Compound  Space group  Case  Method  Remark  Calculated band gap [eV]  experiment
TeSe2  R-3m, #166  -  r²SCANh  doubtful  0.54  -
ordered LaZn1.5Cd0.5  P-6m2, #187  -  LDA+SOC  -  0.00  -
Ir2Rh  P-3m1, #164  (0001) surface plane, 13.2 Å film  TM  -  0.00  -
TlInMnSnI6  R3, #146  -  HSE06  -  2.14  -
La2MnScSe6  P21/c, #14  -  HSE06  -  0.17  -
TiNb2  Cmcm, #63  -  r²SCAN  -  0.00  -
PdCuAsO  P4/nmm, #129  -  HSE06  -  0.00  -
InTe-I  -  -1.6% biaxial strain in the (100) plane  HSE06  -  0.24  unstrained InTe (tetragonal TlSe-type, I4/mcm): band gap = 0.4 eV (77 K, scanning tunnelling spectroscopy)